First-principles data

Q: What does r2SCAN give for Zr<sub>2</sub>CrAl<sub>3</sub> (P6<sub>3</sub>/mmc)?
A: The magnetization M is 0.40 μ_B/atom.

Q: What does r2SCAN+U+rVV10 give for SrAg2NiCl8 (P2/m)?
A: The magnetization M is 0.00 μ_B/atom.

Task: estimate the PBEsol result for Co<sub>2</sub>FeSn (P4/mmm).
Answer: magnetization M 1.31 μ_B/atom
As measured, Co2FeSn (Fm-3m) has a saturation moment per atom of 1.295 μB (film, 5 K, magnetometry).

Task: estimate the r2SCAN result for La3BiTe2 (Cmmm).
Answer: magnetization M 0.00 μ_B/atom

Q: What does r2SCAN give for BaMn<sub>3</sub>S<sub>4</sub> (Cmc2<sub>1</sub>)?
A: The magnetization M is 0.00 μ_B/atom.

Q: What does r2SCAN give for Ba<sub>2</sub>ZrWO<sub>6</sub> (Fm-3m)?
A: The magnetization M is 0.00 μ_B/atom.

Q: What does r2SCAN give for Ca<sub>3</sub>CrN<sub>3</sub> (Cmcm)?
A: The magnetization M is 0.00 μ_B/atom.

Q: What does r2SCAN+rVV10 give for C<sub>24</sub>H<sub>28</sub>EuLiN<sub>8</sub>S<sub>4</sub> (C2)?
A: The magnetization M is 0.09 μ_B/atom.

Q: What does r2SCAN+U+rVV10 give for Tl<sub>3</sub>FeI<sub>5</sub> (Pmma)?
A: The magnetization M is 0.00 μ_B/atom.

Q: What does r2SCAN give for Gd2USe5 (Pnma) (remark: the magnetic order is undecided)?
A: The magnetization M is 0.00 μ_B/atom.

Task: estimate the r2SCAN result for Cr<sub>2</sub>MnPd<sub>9</sub> (P4/mmm).
Answer: magnetization M 0.00 μ_B/atom

Task: estimate the HSE06 result for MgMnBr<sub>6</sub> (P-1).
Answer: magnetization M 0.38 μ_B/atom

Q: What does rev-vdW-DF2 give for ordered Ta<sub>2</sub>Se<sub>0.5</sub>S<sub>0.5</sub> (P4/nmm)?
A: The magnetization M is 0.00 μ_B/atom.

Task: estimate the PBEsol result for Mn<sub>2</sub>CoSi<sub>3</sub> (Cmmm).
Answer: magnetization M 0.00 μ_B/atom

Q: What does PBEsol give for IrAuF<sub>6</sub> (R-3)?
A: The magnetization M is 0.25 μ_B/atom.

Task: estimate the r2SCAN result for D019 Ni<sub>3</sub>In.
Answer: magnetization M 0.20 μ_B/atom

Task: estimate the PBEsol result for TaNi<sub>2</sub>Be (P6<sub>3</sub>/mmc).
Answer: magnetization M 0.00 μ_B/atom

Q: What does r2SCAN give for BaLa<sub>14</sub>Y (Amm2)?
A: The magnetization M is 0.00 μ_B/atom.

Task: estimate the r2SCAN+U+rVV10 result for Cu<sub>3</sub>(SeO<sub>3</sub>)<sub>2</sub>F<sub>2</sub> (C2/m).
Answer: magnetization M 0.00 μ_B/atom

Q: What does PBEsol give for rutile vanadium(IV) oxide (+2.25% [110]/[001] shear strain)?
A: The magnetization M is 0.33 μ_B/atom.

Task: estimate the r2SCAN result for Hf<sub>2</sub>AlN MAX phase.
Answer: magnetization M 0.00 μ_B/atom

Q: What does r2SCAN give for RbK2Cu2F7 (I4/mmm)?
A: The magnetization M is 0.00 μ_B/atom.

Q: What does LDA give for ZnCo<sub>3</sub>N (Pm-3m)?
A: The magnetization M is 0.35 μ_B/atom.

Task: estimate the r2SCAN result for LaPt<sub>2</sub>B (P6<sub>2</sub>22).
Answer: magnetization M 0.00 μ_B/atom